We ran r²SCAN+U on BaHgNiF₆ (No. 163) and found that its magnetisation is 0.15 T.

We ran r²SCAN+rVV10 on Rb₃Sc₃PaS₈ (No. 166) and found that its magnetisation is 0.030 T.

We ran r2SCAN on Y₂In (No. 62) and found that its magnetisation is 0.12 T and its spin polarisation at Fermi level is 45 %.

When Cr2S2IBr (Pmm2) is calculated with r²SCAN+rVV10, the magnetisation is 0.49 T.

We ran r²SCAN+rVV10 on Co₃Ta₄Se₁₂ (No. 2) and found that its magnetisation is 0.029 T.

We ran r²SCAN+U on TlAcMn2O6 (Imm2) and found that its magnetisation is 0.74 T and its spin polarisation at Fermi level is 38 %.

When CrP2O8 (C2/c) is calculated with r2SCAN, the magnetisation is 0.17 T.

We ran r2SCAN on VCr₂Ni₉ (No. 123) and found that its magnetisation is 0.48 T and its spin polarisation at Fermi level is 86 %.

When HfTiFe₄ (No. 164) is calculated with r2SCAN, the magnetisation is 0.99 T and the spin polarisation at Fermi level is -5 %.

When CoNi₃Cu₂ (No. 164) is calculated with r2SCAN, the magnetisation is 0.68 T and the spin polarisation at Fermi level is -68 %.

When Ba₁₀Al₃Ge₇ (No. 193) is calculated with r2SCAN, the magnetisation is 0.013 T and the spin polarisation at Fermi level is 40 %.

We ran r²SCAN+U on BeVF₅ (No. 15) and found that its magnetisation is 0.28 T.

We ran r²SCAN+rVV10 on C₂H₄CuN₈O₂ (No. 2) and found that its magnetisation is 0.073 T.

When FeF₄ (No. 43) is calculated with r²SCAN+U, the magnetisation is 0.00 T and the lead of parallel spins over the best other order is -10 meV per magnetic atom.

Experimentally, USeS (Pnma) has a saturation moment per atom of 0.3633 μB (2 K, SQUID magnetometry). When USeS (Pnma) is calculated with r2SCAN, the magnetisation is 0.35 T.

When KNa2PuI6 (R3) is calculated with r²SCAN+U, the magnetisation is 0.14 T.

We ran r2SCAN on perovskite CaFeO₃ (No. 62) and found that its magnetisation is 0.86 T and its spin polarisation at Fermi level is 2 %.

We ran r2SCAN on Y₁₂Ni₆Zn (No. 204) and found that its magnetisation is 0.047 T and its spin polarisation at Fermi level is -3 %.

When Cr₃TeO₈ (No. 186) is calculated with r²SCAN+U, the magnetisation is 0.69 T.

When La₄Pd₂O (No. 139) is calculated with r2SCAN, the magnetisation is 0.020 T and the spin polarisation at Fermi level is 10 %.

When La5AuGe2 (I4/mcm) is calculated with r2SCAN, the magnetisation is 0.034 T and the spin polarisation at Fermi level is 21 %.

We ran r2SCAN on SrCa₄Mg (No. 51) and found that its magnetisation is 0.005 T and its spin polarisation at Fermi level is -1 %.

We ran r2SCAN on VCr3 (P4/mmm) and found that its magnetisation is 0.12 T and its spin polarisation at Fermi level is -58 %.

When CaLa2Ni3Pt6 (R-3m) is calculated with r2SCAN, the magnetisation is 0.087 T and the spin polarisation at Fermi level is -27 %.